When Cs₃Hg₂F₇ in I4/mmm is calculated with r²SCAN, the hull distance is 0.0 meV/atom, the cohesive energy per atom is 3.08 eV/atom, the density ρ is 6.15 g/cc and the formation energy per atom including spin-orbit coupling is -2.315 eV/atom. When LaRh₃Si₂ in P6/mmm is calculated with r²SCAN, the spectral reflectance R(λ) at 450 nm is 43 %, the spectral reflectance R(λ) at 550 nm is 61 %, the spectral reflectance R(λ) at 633 nm is 60 % and the spectral reflectance R(λ) at 650 nm is 60 %. We ran r²SCAN on Ca₆N₃I₂Br in P-3m1 and found that its heat of formation is -1.46 eV/atom. When C₁₃H₁₀ClI₂N in C2/c is calculated with r2SCAN+rVV10, the hull distance is 158 meV/atom, the cohesive energy per atom is 4.98 eV/atom, the density ρ is 2.31 g/cc and the formation energy per atom including spin-orbit coupling is -0.070 eV/atom. We ran r2SCAN+rVV10 on C₇H₁₇CoF₃N₅O₆S in P2₁ and found that its heat of formation is -0.68 eV/atom. When NaIn2GaI4 in P2/m is calculated with PET-MAD-S 1.6 (machine-learned potential), the frequency of the lowest Γ-point optical mode (negative values denote imaginary frequencies) is 20.92 cm^-1. We ran r²SCAN on YbCu4Ga8 in I4/mmm and found that its real part of the relative permittivity at 633 nm is -19 and its imaginary part of the relative permittivity at 633 nm is 38. We ran SevenNet-l3i5 (machine-learned potential) on Ca₂Si₃O₈ in C2/m and found that its polycrystalline shear modulus in the Voigt-Reuss-Hill approximation is 54.80 GPa, its aggregate Young's modulus Y (VRH) is 145.7 GPa, its isotropic Poisson ratio (VRH) is 0.330, its longitudinal wave velocity of the polycrystalline aggregate is 7.857 km/s, its polycrystalline transverse sound velocity is 3.959 km/s and its elastic Debye temperature θ_D is 600.1 K. When PtAl₄B in I4₁/amd is calculated with r²SCAN, the shear modulus of elasticity is 66.6 GPa, the modulus of elasticity in tension is 172 GPa, the transverse contraction ratio is 0.29, the density ρ is 5.74 g/cc, the bulk modulus under hydrostatic loading is 134 GPa and the A^U is 0.23. When Ti₅Mg₂ in C2/m (+2.25% axial strain in the [010] direction) is calculated with r²SCAN, the longest center-to-vertex distance in the Mg coordination polyhedron is 3.016 Å and the mean lateral strain ε_lat is -0.875 %. When antimony(III) sulfide in P-1 (temperature: 300 K) is calculated with r2SCAN+rVV10, the lattice thermal conductivity κ_L in the a direction is 0.88 W/(m K), the lattice thermal conductivity κ_l in the b direction is 0.89 W/(m K) and the κ_L along c is 0.52 W/(m K). Measurements on Sb2S3 (Pnma) find a thermal conductivity of 1.3 W/(m K) (300 K). When RbLuP₂O₇ in P2₁/c is calculated with r²SCAN, the C11 is 53.2 GPa, the C12 is 23.3 GPa, the C13 is 19.5 GPa, the C22 is 90.8 GPa, the C23 is 18.5 GPa and the C33 is 106 GPa. We ran r²SCAN on Mg₂Ti₂Rh₃ in R-3m (remark: metallic, and in good metals electrons carry most of the heat) and found that its ratio of bulk modulus to shear modulus is 2.32, its longitudinal wave velocity is 5.27 km/s, its shear sound velocity is 2.76 km/s, its average sound velocity is 3.08 km/s, its characteristic Debye temperature Θ is 360 K and its minimum phonon thermal conductivity is 0.92 W/(m K). When the KHTeOF₄(001) surface in P2₁ (F-terminated, with TeF beneath) is calculated with r²SCAN, the γ_surf is 0.11 J m⁻². We ran HSE06 with spin–orbit coupling on electrons in Ga(SO4)F in C2/c and found that its maximum S²σ/τ at 300 K is 3.0 ×10¹⁰ W/(m K² s), its maximum S²σ/τ at 600 K is 8.5 ×10¹⁰ W/(m K² s) and its maximum S²σ/τ at 900 K is 15 ×10¹⁰ W/(m K² s). When a tetragonal AgInS₂(101)/hexagonal MoSe₂(0001) heterostructure is calculated with r2SCAN+rVV10 with HSE06 band edges, the band offset VBM(AgInS₂) − VBM(MoSe₂) is -0.66 eV and the band offset CBM(AgInS₂) − CBM(MoSe₂) is -0.61 eV.